We ran WC on BeZnS2 (P3m1, no. 156) (under uniaxial strain of -2% in the [1-100] direction) and found that its theoretical band gap is 2.74 eV.
When AgMn6(P3O10)(P2O7)2 (P21/m, no. 11) is calculated with r²SCAN+U, the magnetisation is 0.13 T.
We ran DFT (r2SCAN) on BaIn4Ga2 (Cmmm, no. 65) and found that its mean Bader charge (Ba) is 1.25 e, its mean Bader charge (In) is -0.11 e and its mean Bader charge (Ga) is -0.41 e.
We ran DFT (r2SCAN) on Y2RhIr4Ge3 (P-4m2, no. 115) (remark: metallic, and in good metals electrons carry most of the heat) and found that its bulk over shear modulus is 3.32, its longitudinal sound speed is 4.65 km/s, its transverse sound speed is 2.16 km/s, its mean sound speed is 2.43 km/s, its Debye temperature is 277 K and its minimum lattice thermal conductivity is 0.73 W/(m K).
We ran HSE06 + SOC on hole carriers in rhombohedral silver antimony telluride and found that its Seebeck coefficient at 300 K (doping 1e+18 per cm³) is 25 μV/K, its Seebeck coefficient at 300 K (doping 1e+19 per cm³) is 27 μV/K, its Seebeck coefficient at 300 K (doping 1e+20 per cm³) is 39 μV/K and its Seebeck coefficient at 300 K (doping 1e+21 per cm³) is 45 μV/K.
When LiVSiO4 (Cmcm, no. 63) is calculated with hybrid DFT (HSE06), the theoretical band gap is 3.36 eV.
We ran r²SCAN+U on NaNiCo2F8 (Cmmm, no. 65) and found that its formation energy is -2.38 eV per atom.
We ran r²SCAN+rVV10 on MnGe2Se4 (C2/m) and found that its barrier to sliding is 1.84 meV/Å².
When AlOF (P-6m2) is calculated with DD-r²SCANH, the excess of the least direct gap over the band gap by DD-r2SCANH is 0.15 eV.
We ran DFT (r2SCAN) on Na2LiNb3Rh3In3 (Imm2, no. 44) and found that its shear modulus (Hill average) is 59.65 GPa, its Young's modulus (Hill average) is 156.1 GPa, its energy of mixing from LiNbRhIn and NaNbRhIn in the F-43m structure is 4.602 meV/atom, its Poisson's ratio (Hill average) is 0.308, its longitudinal speed of sound in a polycrystal is 5.122 km/s and its transverse speed of sound in a polycrystal is 2.696 km/s.
We ran DFT (r2SCAN) on MnCoGe (P3m1, no. 156) and found that its resistivity times mean free path along worst axis is 121 ×10⁻¹⁶ Ω m².
When strontium indate (Ama2, no. 40) is calculated with hybrid DFT (HSE06), the theoretical band gap is 2.83 eV. Experiment gives SrIn2O4 (orthorhombic, Pnma) a band gap of 3.67 eV (powder, diffuse reflectance).
When BaBiO2Br (I4mm) (on the lattice of BaBiO2I) is calculated with DFT (PBEsol), the static dielectric constant is 22.8.
We ran DFT (r2SCAN) on ZnCrO4 (P21/c) and found that its formation energy is -1.75 eV per atom.
We ran r²SCAN+rVV10 on Ra2PoF2 (I4/mmm, no. 139) and found that its mean Bader charge (Ra) is 1.58 e, its mean Bader charge (Po) is -1.39 e and its mean Bader charge (F) is -0.88 e.
When CuNi3Se8 (C2/m, no. 12) is calculated with DFT (r2SCAN), the unscreened plasma energy of free electrons is 3.30 eV, the least unscreened plasma energy over polarisations is 3.18 eV, the lowest plasmon is 20.63 eV, the plasmonic quality −ε1/ε2 at 633 nm is 0.38, the sunlight absorbed by an opaque piece is 38 % and the daylight through a 10 nm film is 23 %.